Calculated properties

## V₂ZrMnO₆ (space group #1)
DFT-HSE06 results
maximum absolute local magnetic moment on Mn (atomic-sphere integration): 4.16 μ_B
maximum absolute local magnetic moment on V (atomic-sphere integration): 1.54 μ_B

## RhAg₃Cl₂F₆ (space group #12)
DFT-HSE06 results
maximum absolute local magnetic moment on Rh (atomic-sphere integration): 0.55 μ_B
maximum absolute local magnetic moment on Ag (atomic-sphere integration): 0.25 μ_B
maximum absolute local magnetic moment on Cl (atomic-sphere integration): 0.14 μ_B

## Li3Cu4CrO8 (space group C2/m)
DFT-HSE06 results
maximum absolute local magnetic moment on Cr (atomic-sphere integration): 2.32 μ_B
maximum absolute local magnetic moment on Cu (atomic-sphere integration): 0.82 μ_B

## TlCrO3 (space group Pnma)
DFT-HSE06 results
maximum absolute local magnetic moment on Cr (atomic-sphere integration): 2.45 μ_B
expt.: ordered moment 2.46 μB (for Cr, at 1.5 K, by neutron diffraction, on a polycrystal)

## SrCa2F7 (space group C2/m)
DFT-HSE06 results
maximum absolute local magnetic moment on F (atomic-sphere integration): 0.61 μ_B

## CoNaAsCl₆ (space group #149)
DFT-HSE06 results
maximum absolute local magnetic moment on Co (atomic-sphere integration): 2.69 μ_B

## C14H10Br2CuN4 (space group P21/c)
DFT-HSE06 results
maximum absolute local magnetic moment on Cu (atomic-sphere integration): 0.64 μ_B

## parageorgbokiite (Cu₅O₈Se₂Cl₂)
DFT-HSE06 results
maximum absolute local magnetic moment on Cu (atomic-sphere integration): 0.73 μ_B
maximum absolute local magnetic moment on O (atomic-sphere integration): 0.18 μ_B

## AgZnCrF6 (space group P-31c)
DFT-HSE06 results
maximum absolute local magnetic moment on Cr (atomic-sphere integration): 2.44 μ_B

## CuCo2O4 (space group I41/amd)
DFT-HSE06 results
maximum absolute local magnetic moment on Cu (atomic-sphere integration): 0.75 μ_B

## VInSbO₆ (space group #15)
DFT-HSE06 results
maximum absolute local magnetic moment on V (atomic-sphere integration): 0.80 μ_B

## EuCo₂As₂O₈ (space group #148)
DFT-HSE06 results
maximum absolute local magnetic moment on Eu (atomic-sphere integration): 6.91 μ_B
maximum absolute local magnetic moment on Co (atomic-sphere integration): 2.63 μ_B

## Ce₂Br₃Cl₂ (space group #12)
DFT-HSE06 results
maximum absolute local magnetic moment on Ce (atomic-sphere integration): 1.23 μ_B

## Cs2UCl2F4 (space group C2/m)
DFT-HSE06 results
maximum absolute local magnetic moment on U (atomic-sphere integration): 1.63 μ_B

## LaTiSi2O7 (space group C2)
DFT-HSE06 results
maximum absolute local magnetic moment on Ti (atomic-sphere integration): 0.71 μ_B

## Li4CoF6 (space group Cmcm)
DFT-HSE06 results
maximum absolute local magnetic moment on Co (atomic-sphere integration): 2.65 μ_B

## CrP₂O₇ (space group #5)
DFT-HSE06 results
maximum absolute local magnetic moment on Cr (atomic-sphere integration): 1.72 μ_B

## RhNiKF₆ (space group #74)
DFT-HSE06 results
maximum absolute local magnetic moment on Ni (atomic-sphere integration): 1.74 μ_B

## RhCoAgF₆ (space group #149)
DFT-HSE06 results
maximum absolute local magnetic moment on Co (atomic-sphere integration): 2.66 μ_B

## Co₄CaO₈ (space group #12)
DFT-HSE06 results
maximum absolute local magnetic moment on Co (atomic-sphere integration): 0.41 μ_B
maximum absolute local magnetic moment on O (atomic-sphere integration): 0.38 μ_B

## WCsH₂F₈ (space group #2)
DFT-HSE06 results
maximum absolute local magnetic moment on W (atomic-sphere integration): 0.42 μ_B

## CoRaF₆ (space group #12)
DFT-HSE06 results
maximum absolute local magnetic moment on Co (atomic-sphere integration): 0.93 μ_B

## CoCuKBr₅ (space group #15)
DFT-HSE06 results
maximum absolute local magnetic moment on Co (atomic-sphere integration): 2.60 μ_B
maximum absolute local magnetic moment on Cu (atomic-sphere integration): 0.55 μ_B

## C₃₀H₂₂Cl₂CuN₂O₁₂ (space group #2)
DFT-HSE06 results
maximum absolute local magnetic moment on Cu (atomic-sphere integration): 0.74 μ_B